Computed values

HSE06 predicts that ordered Si₀.₅Sn₀.₅ (#186) (-1% equibiaxial strain in (0001)) has a volume of 26.7 A^3/atom.
Experimentally, GaLiSe2 (Pna21) has a volume of 22.98 Å³/atom (diffraction). r2SCAN50 gives GaLiSe₂ (#115) a volume of 22.4 A^3/atom.
As measured, C6H6Br2Cl2CuN4 (C2/c) has a volume of 14.90 Å³/atom (295 K, diffraction). r2SCAN+rVV10 gives C₆H₆Br₂Cl₂CuN₄ (#15) a volume of 13.9 A^3/atom.
Experiment gives unstrained ZrPbO3 (Amm2) a volume of 14.36 Å³/atom (diffraction). r²SCAN gives ZrPbO₃ (#38) (uniaxial strain ∥ [001]: -0.75%) a volume of 14.6 A^3/atom.
r²SCAN predicts that AlWSi₂ (#136) has a volume of 17.6 A^3/atom.
r²SCAN gives RuRhIn₂Ni₄O₁₂ (#1) a volume of 10.1 A^3/atom.
r²SCAN predicts that PdNiAs (#62) has a volume of 14.1 A^3/atom.
When GdAl3B4O12 (R32) is measured, the volume is 9.06 Å³/atom (diffraction). r²SCAN predicts that huntite-type GdAl₃B₄O₁₂ has a volume of 9.1 A^3/atom.
r²SCAN predicts that Mn2Pd9Zn (P4/mmm) has a volume of 14.7 A^3/atom.
r2SCAN+U predicts that VLi₃Cl₆ (#5) has a volume of 20.1 A^3/atom.
MS-B86bl gives LaScSe2 (P4/mmm) a volume of 25.1 A^3/atom.
r²SCAN gives GaAu₃Zr₂ (#25) a volume of 18.4 A^3/atom.
HSE06 gives In₃V₂HfTi₆ (#65) a volume of 17.8 A^3/atom.
HSE06 gives PbC2Si5 (Cm) a volume of 15.9 A^3/atom.
LDA gives In₂RhPd (#123) a volume of 16.3 A^3/atom.
r2SCAN-L predicts that Au₃Sr₂Ge (#166) (-0.75% equibiaxial strain in (0001)) has a volume of 23.0 A^3/atom.
r²SCAN predicts that Y₃SiC (#221) has a volume of 22.1 A^3/atom.
r²SCAN predicts that wurtzite BeS (#186) (+2% equibiaxial strain in (0001)) has a volume of 15.0 A^3/atom.
r2SCAN+rVV10 predicts that Mo₁₄V₁₃CuO₇₇ (#1) has a volume of 13.4 A^3/atom.
r2SCAN+rVV10 predicts that TiPbLi₂Cl₈ (#2) has a volume of 24.2 A^3/atom.
In the lab, YH2 (Fm-3m) shows a volume of 12.02 Å³/atom (diffraction). r²SCAN gives δ-YH₂ (#225) a volume of 11.7 A^3/atom.
In experiments on C18H4Cl4N4S4 (P-1) at ambient pressure, the volume is 13.47 Å³/atom (93 K, diffraction). PET-MAD-S 1.6+D3(BJ) (machine-learned potential) gives C18H4Cl4N4S4 (P-1) (at 2 GPa) a volume of 12.2 A^3/atom.
r2SCAN+rVV10 predicts that Pb₂LiBrCl₄ (#12) has a volume of 24.8 A^3/atom.
r²SCAN predicts that Ca5VP4 (Pmc21) has a volume of 23.9 A^3/atom.